First-principles data

Task: estimate the HSE06 result for PbPuRuO6 [P-31c].
Answer: calculated minimum direct band gap 1.91 eV

Q: What does HSE06 give for CoGaTeO6 [P42nm]?
A: The calculated minimum direct band gap is 3.29 eV and the calculated band gap including spin-orbit coupling is 3.29 eV.

Task: estimate the HSE06 result for KPbMoF6 [P-31c].
Answer: calculated minimum direct band gap 3.66 eV

Q: What does HSE06+D3 give for AgIn3As2S2 [P-4m2]?
A: The calculated minimum direct band gap is 0.79 eV, the calculated band gap including spin-orbit coupling is 0.73 eV, the D_calc is 5.42 g/cm^3 and the energy relative to competing phases is 43 meV/atom.

Q: What does HSE06 give for Ca4Nb2O9 [P21/c]?
A: The calculated minimum direct band gap is 4.99 eV.

Task: estimate the HSE06 result for C12H19NO3 [P1].
Answer: calculated minimum direct band gap 5.52 eV and calculated band gap including spin-orbit coupling 5.49 eV

Q: What does r2SCAN give for TlCu3Se2 [C2/m]?
A: The calculated minimum direct band gap is 0.41 eV and the calculated band gap including spin-orbit coupling is 0.16 eV.

Q: What does r2SCAN+rVV10 give for Cs2AgHoCl6 [Fm-3m] (remark: 4f levels left out)?
A: The calculated minimum direct band gap is 4.76 eV.

Q: What does HSE06 give for C3H4KN3OS3 [P-1]?
A: The calculated minimum direct band gap is 3.15 eV and the calculated band gap including spin-orbit coupling is 3.15 eV.

Q: What does HSE06 give for Rb2AuSbS4 [Pbcm]?
A: The calculated minimum direct band gap is 2.48 eV, the calculated band gap including spin-orbit coupling is 2.37 eV and the calculated minimum direct band gap with spin-orbit coupling is 2.45 eV.

Task: estimate the r2SCAN result for EuScSi2O7 [C2].
Answer: calculated minimum direct band gap 0.69 eV

Task: estimate the HSE06 result for BaSrInSbO6 [F-43m].
Answer: calculated minimum direct band gap 2.89 eV, calculated band gap including spin-orbit coupling 2.89 eV and calculated minimum direct band gap with spin-orbit coupling 2.89 eV

Q: What does GW (G₀W₀@r2SCAN) give for CdZnTeSe [Cc]?
A: The calculated minimum direct band gap is 1.99 eV, the Z(VBM) is 0.78, the quasiparticle residue at the bottom of the conduction band is 0.80, the calculated band gap including spin-orbit coupling is 1.83 eV and the calculated minimum direct band gap with spin-orbit coupling is 1.83 eV.

Task: estimate the HSE06 result for Bi4SnTe7 [P-3m1].
Answer: calculated minimum direct band gap 0.66 eV and calculated band gap including spin-orbit coupling 0.10 eV

Task: estimate the HSE06 result for Sr2GaSbO6 [I4/m].
Answer: calculated minimum direct band gap 3.24 eV, calculated band gap including spin-orbit coupling 3.23 eV and calculated minimum direct band gap with spin-orbit coupling 3.23 eV
In experiments on it, the band gap is 3.83 eV (B-site ordered tetragonal double perovskite, powder, 300 K, diffuse reflectance).

Q: What does r2SCAN give for Cu5MgO8 [F-43m]?
A: The calculated minimum direct band gap is 0.39 eV.

Q: What does B3LYP give for potassium nonahydridorhenate [P-62m] (on the r2SCAN structure)?
A: The calculated minimum direct band gap is 6.93 eV.

Q: What does HSE06 give for TlLaSiSe4 [P21]?
A: The calculated minimum direct band gap is 2.82 eV, the calculated band gap including spin-orbit coupling is 2.60 eV and the calculated minimum direct band gap with spin-orbit coupling is 2.71 eV.

Q: What does HSE06 give for Yb2GaPO6 [I4/m]?
A: The calculated minimum direct band gap is 0.35 eV.

Task: estimate the HSE06 result for Hf3Ni4Sb4 [I-42m].
Answer: calculated minimum direct band gap 1.29 eV

Task: estimate the HSE06 result for Cs2KMn3Cl9 [R3m].
Answer: calculated minimum direct band gap 5.30 eV

Task: estimate the r2SCAN+rVV10 result for Ba3Sr2CaTe6 [C2/m].
Answer: calculated minimum direct band gap 2.05 eV and calculated band gap including spin-orbit coupling 1.63 eV

Task: estimate the HSE06 result for Rb2TeI4 [I4/mmm].
Answer: calculated minimum direct band gap 2.35 eV, calculated band gap including spin-orbit coupling 2.22 eV and calculated minimum direct band gap with spin-orbit coupling 2.30 eV

Q: What does r2SCAN+U give for K3PuNb2O9 [P-3m1]?
A: The calculated minimum direct band gap is 1.73 eV and the calculated band gap including spin-orbit coupling is 1.77 eV.